r2SCAN+D4 predicts that (S4Br2)(BBr3)2 in C2 has a volume per atom of 31.6 Å³/atom.
r2SCAN+rVV10 gives Al3RhO6 in R-3 (NM calculation) a volume per atom of 9.0 Å³/atom.
r2SCAN predicts that hexagonal close-packed Zr ((0001) plane strained biaxially by -1%) has a volume per atom of 23.2 Å³/atom. Measurements on unstrained Zr (P63/mmc) find a volume of 23.28 Å³/atom (diffraction).
r2SCAN gives KZr3Se4 in P-6m2 a volume per atom of 22.4 Å³/atom.
PBEsol gives face-centered cubic Pt (+4.5% [110] uniaxial strain) a volume per atom of 15.1 Å³/atom. Experiment gives unstrained Pt (Fm-3m) a volume of 15.08 Å³/atom (diffraction).
r2SCAN gives hcp Y ((11-20) plane strained biaxially by -1.5%) a volume per atom of 32.8 Å³/atom. Experiment gives unstrained Y (P63/mmc) a volume of 33.18 Å³/atom (diffraction).
r2SCAN+rVV10 gives Mg2(OH)3Cl in Pm a volume per atom of 9.8 Å³/atom.
r2SCAN gives Ag2S in Cmcm a volume per atom of 20.4 Å³/atom. Measurements on Ag2S (P21/c) find a volume of 18.90 Å³/atom (diffraction).
r2SCAN gives Na4CdO3 in P-1 a volume per atom of 14.9 Å³/atom.
PET-OMAD-S (machine-learned potential) gives Li3Ca in Pm-3m a volume per atom of 26.2 Å³/atom.
PBE+D3 predicts that zincblende InP in F-43m (-0.75% [001] uniaxial strain) has a volume per atom of 26.2 Å³/atom. When unstrained InP (F-43m) is measured, the volume is 25.41 Å³/atom (diffraction).
r2SCAN+U+rVV10 predicts that MnMoI6 in R3 has a volume per atom of 35.3 Å³/atom.
TPSS gives HfSiC2 in P3m1 a volume per atom of 13.2 Å³/atom.
PET-OMat-S (machine-learned potential) predicts that NaCl-type SrSe ((001) plane strained biaxially by -1.2%) has a volume per atom of 30.7 Å³/atom. As measured, unstrained SrSe (Fm-3m) has a volume of 30.23 Å³/atom (diffraction).
PBE predicts that defect chalcopyrite CdIn2Te4 has a volume per atom of 37.3 Å³/atom. When CdIn2Te4 (I-4) is measured, the volume is 34.10 Å³/atom (diffraction).
r2SCAN gives LaRhTl5 in P4/mmm a volume per atom of 26.0 Å³/atom.
r2SCAN+rVV10 predicts that FeI3 in P63/mcm has a volume per atom of 34.7 Å³/atom.
r2SCAN predicts that NaBi in P4/mmm has a volume per atom of 28.2 Å³/atom.
PBE gives NaGe3P3 in Pmc21 a volume per atom of 23.5 Å³/atom. As measured, it has a volume of 22.51 Å³/atom (93 K, diffraction).
PET-OMAD-S+D3(BJ) (machine-learned potential) gives CaZn2As2 in P-3m1 (at p = 6 GPa) a volume per atom of 18.0 Å³/atom. In the lab, CaZn2As2 (P-3m1) at ambient pressure shows a volume of 21.03 Å³/atom (diffraction).
PET-OMAD-S (machine-learned potential) gives In in I4/mmm (remark: doubtful) a volume per atom of 25.6 Å³/atom. Experiment gives it a volume of 26.14 Å³/atom (diffraction).
PBEsol gives CsCl-type TiAl a volume per atom of 15.7 Å³/atom.
r2SCAN+D3(BJ) gives cubic BaSnO3 (at p = 5 GPa) a volume per atom of 13.6 Å³/atom. In experiments on BaSnO3 (Pm-3m) at ambient pressure, the volume is 13.87 Å³/atom (diffraction).
r2SCAN predicts that Cs2MnI4 in P21/m has a volume per atom of 49.2 Å³/atom.
r2SCAN gives MoNiP2 in P63/mmc a volume per atom of 13.4 Å³/atom.
PBEsol predicts that Ba5Zn3Al2Bi in P-6m2 has a volume per atom of 30.7 Å³/atom.
r2SCAN gives AgGaSiSe4 in I-4 a volume per atom of 24.8 Å³/atom.
GFN1-xTB (tight binding) predicts that zincblende GaAs (-2.4% [110] uniaxial strain) has a volume per atom of 23.8 Å³/atom. In experiments on unstrained GaAs (F-43m), the volume is 22.59 Å³/atom (diffraction).
PBE predicts that Sb2O3 in Pnn2 has a volume per atom of 17.9 Å³/atom. In the lab, Sb2O3 (Fd-3m) shows a volume of 17.17 Å³/atom (diffraction).
r2SCAN predicts that LiAuF4 in P42/m has a volume per atom of 14.5 Å³/atom. Experimentally, LiAuF4 (C2/c) has a volume of 12.22 Å³/atom (diffraction).
r2SCAN+rVV10 predicts that PdUO4 in I4/mmm (NM calculation) has a volume per atom of 13.0 Å³/atom.
PBEsol gives Ni4PdPt in C2/m a volume per atom of 12.0 Å³/atom.